formula; space group; system; experiment; method; remark; result
alpha-MoNiO4; C2/m, No. 12; -; ordered moment = 1.45 μB (for Ni, 1.5 K, neutron powder diffraction); optB88-vdW; -; maximum spin magnetic moment on a single atom 1.524 μB
CeSe2Cl2; C2/m, No. 12; -; -; r²SCAN+rVV10; -; "average Ce Bader charge 1.99 e; average Se Bader charge -0.35 e; average Cl Bader charge -0.64 e"
FeMg2SbO6; R3, No. 146; -; -; r²SCAN+U; -; incompressibility 179 GPa
Bi3AgTe5; C2/m, No. 12; Te vacancy defect (VTe), site 4i at 0.34 0 0.76; -; r²SCAN+rVV10 with HSE06 band edges; further charges may be stable; "no-phonon line energy for hole trapping by the defect in charge state +1 0.35 eV; lattice relaxation energy for hole capture by the +1 charge state 0.22 eV; average phonon energy ⟨ħω⟩ for hole trapping at a defect of charge +1 10 meV; S (Huang–Rhys, lower bound) for h⁺ capture at q = +1 22.1; ΔEb (classical, nonradiative hole capture, q = +1) 0.02 eV"
Al5Bi3O12; Ia-3d, No. 230; Al self-interstitial (Al_i); -; r²SCAN with HSE06 band edges; further charges may be stable; "no-phonon line energy for hole trapping by the defect in charge state +1 2.97 eV; lattice relaxation energy for hole capture by the +1 charge state 1.14 eV; average phonon energy ⟨ħω⟩ for hole trapping at a defect of charge +1 54 meV; S (Huang–Rhys, lower bound) for h⁺ capture at q = +1 21.0; ΔEb (classical, nonradiative hole capture, q = +1) 0.74 eV; emission maximum assuming radiative hole capture by a center of charge +1 1.83 eV"
Ca6Ge2O; P21/c, No. 14; -; -; DFT (r2SCAN); -; "elastic tensor component C11 82.3 GPa; elastic tensor component C12 21.0 GPa; elastic tensor component C13 25.7 GPa; elastic tensor component C22 48.2 GPa; elastic tensor component C23 14.4 GPa; elastic tensor component C33 84.1 GPa"
Dy2Te5O13; P-1, No. 2; -; -; r²SCAN+rVV10 shifted to the HSE06 gap; -; "refractive index n (λ → ∞) 2.08; high-frequency dielectric constant 4.33; optical constant n at 589 nm 2.14; birefringence in the long-wavelength limit 0.064; optical anisotropy Δn (589 nm) 0.073; reciprocal dispersive power 25"
bixbyite In2O3; -; H–vacancy complex (H_i–Vac_O); -; DFT (r2SCAN); -; E_bind for Vac_O (q = +2) + H_i (q = +1) → (Vac_O-H_i) (q = +3) (isolated defects minus complex) -0.56 eV
SnZnKRb; P21/m, No. 11; +3.6% biaxial strain in the (001) plane, other dimensions held; -; r²SCAN+D3(BJ)-ATM; -; theoretical minimum vertical band gap 0.761 eV
MgCeRbTe3; Cmcm, No. 63; -; -; r²SCAN+rVV10; -; "energy above hull (E_hull) 11 meV/atom; atomisation energy per atom 3.86 eV/atom; D_calc 4.70 g/cm3; formation energy per atom including spin-orbit coupling -1.433 eV/atom"
TlCsGeO2Se; P-1, No. 2; -; -; r²SCAN+rVV10; -; "Vzz(Ge) 11.0 ×10²¹ V/m²; EFG asymmetry (Ge) 0.70; Ge NQCC (absolute value) 52.2 MHz; highest pure quadrupole resonance frequency of germanium 8.34 MHz; Vzz(Se) 32.4 ×10²¹ V/m²; EFG asymmetry (Se) 0.21"
Ca2VO3; P-3m1; -; -; r²SCAN+U; -; ab-plane hole mass 8.9 m0
Cr2Sr6Li2ON8; P-1, No. 2; -; -; GW (G0W0 from r²SCAN); -; theoretical VBM–CBM gap 3.13 eV
bilayer with ZrSeS on top of Mo0.75W0.25Se2; -; -; -; r²SCAN+rVV10 with HSE06 band edges; -; conduction-band edge of the top layer above that of the bottom layer -1.064 eV
Pd4PtFe5; Cmmm, No. 65; -; -; DFT (PBEsol); -; total magnetic moment per atom 1.62 μB/atom
Cs3BP2; C2/c, No. 15; -; -; r²SCAN+rVV10; -; "Vzz(B) -2.90 ×10²¹ V/m²; EFG asymmetry (B) 0.01; B NQCC (absolute value) 2.84 MHz; highest pure quadrupole resonance frequency of boron 1.42 MHz; Vzz(P) -2.32 ×10²¹ V/m²; EFG asymmetry (P) 0.32"